Calculated properties

Compound  Space group  System  Method  Result  experimental value
LiScTiO4  Pmc21  -  HSE06  calculated smallest direct band-gap energy E_g,dir 4.63 eV  -
O4 Pd1 U1  P1̄  non-spin-polarized  r2SCAN  calculated smallest direct band-gap energy E_g,dir 1.23 eV  -
Re2O7  C2/m  -  r2SCAN+rVV10  calculated smallest direct band-gap energy E_g,dir 2.78 eV  -
sphalerite-type CdSe  -  -  r2SCAN+rVV10  calculated smallest direct band-gap energy E_g,dir 1.02 eV  band gap = 1.7 eV (sphalerite, 300 K, direct)
B2 Li1 Na1 O4  I4̄  -  HSE06  calculated smallest direct band-gap energy E_g,dir 9.21 eV  -
Ga1 In1 O4 Zn1  R3m  -  HSE06  calculated smallest direct band-gap energy E_g,dir 3.05 eV  Ga1 In1 O4 Zn1 (R-3m): band gap = 3.27 eV (powder, optical gap)
Cl1 Fe1 H1 O1  Pmc2₁  -  PBE  calculated smallest direct band-gap energy E_g,dir 0.12 eV  -
Hg1 I1  R3m  -  HSE06+D3  calculated smallest direct band-gap energy E_g,dir 1.70 eV; D_calc 7.65 g/cm3; formation energy ΔE_cp relative to the most competing phases 40 meV/atom  Hg1 I1 (tetragonal, I4/mmm): density = 7.7 g/cm³
Cd1 Ge1 K2 O4  I4̄  -  r2SCANh  calculated smallest direct band-gap energy E_g,dir 3.89 eV; D_calc 4.12 g/cm3; formation energy ΔE_cp relative to the most competing phases -1 meV/atom  -
Cs₂(O₂)(OH)·H₂O  P1  -  HSE06  calculated smallest direct band-gap energy E_g,dir 2.69 eV  -
Ga1 O2 Tl1  I4̄2d  -  HSE06  calculated smallest direct band-gap energy E_g,dir 3.49 eV; D_calc 7.84 g/cm3; formation energy ΔE_cp relative to the most competing phases 26 meV/atom  -
F1 H3 N1  R3̄m  -  HSE06  calculated smallest direct band-gap energy E_g,dir 8.76 eV  -
Hg2 O4 S1  P1  -  r2SCAN+rVV10  calculated smallest direct band-gap energy E_g,dir 3.04 eV  -
As1 Li1 Zn1  P4/nmm  -  HSE06  calculated smallest direct band-gap energy E_g,dir 1.70 eV  As1 Li1 Zn1 (F-43m): band gap = 1.51 eV (300 K, optical absorption edge)
Br2 Hg1  Cmc2₁  -  HSE06  calculated smallest direct band-gap energy E_g,dir 3.24 eV  band gap = 3.3 eV
Fe1 H1 O5 Pb3  P6₃  -  r2SCAN+U  calculated smallest direct band-gap energy E_g,dir 2.34 eV  -
I3 Sr1 Tl1  Pnma  -  HSE06  calculated smallest direct band-gap energy E_g,dir 3.57 eV  -
Cr1 Li1 O4 Rb1  P6₃  -  HSE06  calculated smallest direct band-gap energy E_g,dir 4.48 eV  -
Br3 Cl2 La1 O4  P1̄  -  HSE06  calculated smallest direct band-gap energy E_g,dir 2.33 eV  -
F1 Li1 Ra1 Te1  P4/nmm  -  HSE06  calculated smallest direct band-gap energy E_g,dir 3.41 eV; D_calc 6.02 g/cm3; formation energy ΔE_cp relative to the most competing phases 61 meV/atom  -
C2 K2 O5  P2₁  -  HSE06  calculated smallest direct band-gap energy E_g,dir 7.06 eV  -
B1 AgCl  -  -  HSE06  calculated smallest direct band-gap energy E_g,dir 4.43 eV; D_calc 5.40 g/cm3  smallest direct gap = 5.15 eV (single crystal, direct transition at zone centre), density = 5.56 g/cm³ (single crystal, 293 K)
F6 Fe1 Li1 Na2  Fm3̄m  -  HSE06  calculated smallest direct band-gap energy E_g,dir 5.11 eV; D_calc 3.14 g/cm3  -
Cs1 Cu2 I3  F4̄3m  -  HSE06  calculated smallest direct band-gap energy E_g,dir 2.27 eV  -
YCrF6  R-3  -  r2SCAN+U  calculated smallest direct band-gap energy E_g,dir 4.26 eV  -
Ag1 K1 S2 Zn1  Cmme  -  HSE06  calculated smallest direct band-gap energy E_g,dir 2.73 eV  -
Be1 H3 Na1  Immm  -  HSE06  calculated smallest direct band-gap energy E_g,dir 4.84 eV; D_calc 1.06 g/cm3; formation energy ΔE_cp relative to the most competing phases 38 meV/atom  -
Br3 Cs1 Pt1  C2/m  -  HSE06  calculated smallest direct band-gap energy E_g,dir 2.88 eV  -
SrCa2SnS4  Cm  -  HSE06  calculated smallest direct band-gap energy E_g,dir 1.08 eV  -
CeCl2F6  C2/m  -  HSE06  calculated smallest direct band-gap energy E_g,dir 2.27 eV  -
Cu(OH)Cl  P21/c  -  r2SCAN  calculated smallest direct band-gap energy E_g,dir 0.97 eV  -
Cl6 Mg1 Ra2  Fm3̄m  -  r2SCAN+rVV10  calculated smallest direct band-gap energy E_g,dir 5.16 eV  -